First-principles data

tetragonal Zr3GeO8(001)/tetragonal WSi2(001) by r²SCAN+rVV10 (remark: this method missed its lab check) => film's static dielectric constant along the surface normal 15.7
HgP2 (space group Pna21), holes by HSE06 with spin–orbit coupling => maximum power factor divided by relaxation time at 300 K with a Seebeck coefficient magnitude of at least 100 μV/K 17 ×10¹⁰ W/(m K² s)
ZnBeO2(110) surface (space group I-42d) by DFT-r2SCAN => E_surf 1.3 J/m2
orthorhombic Fe7C3 (space group Pnma) by r²SCAN+D3 => V/N 9 A^3/atom [measured: volume = 9.31 Å³/atom (diffraction)]
Sr2NiPtAl4 (space group Amm2) by DFT-r2SCAN => ωp 3.90 eV, square root of the mean-square Fermi velocity 5.16 ×10⁵ m/s, bulk resistivity × electron mean free path 17.9 ×10⁻¹⁶ Ω m², minimum plasma frequency 3.29 eV, largest intraband plasma frequency 4.51 eV, ρ0λ along the best axis 14.1 ×10⁻¹⁶ Ω m²
TiMoP2 (space group P-3m1) by DFT-r2SCAN => calculated density 5.781 g/cm^3, average nearest-neighbour interatomic distance 2.474 Å, unit cell dimension a 3.248 Å, lattice parameter c 6.471 Å, ⟨d⟩ from the Mo site to its 6 NNs 2.472 Å
Co2Ta2O7 (space group C2/m) by r²SCAN+U shifted to the HSE06 gap => refractive index n (λ → ∞) 1.97, clamped-ion dielectric permittivity ε(∞) 3.86, refractive index at 589 nm 2.01, Δn (long-wavelength limit) 0.052, optical anisotropy Δn (589 nm) 0.054, Abbe value 33
TlUO3F (space group P21/m) by r²SCAN with spin–orbit coupling => energy separation of the spin-split valence bands 0.00 meV, k-linear spin-splitting coefficient of the valence band 0.00 eV Å, magnitude of the conduction-band spin splitting 0.00 meV, conduction-band spin-splitting coefficient α 0.00 eV Å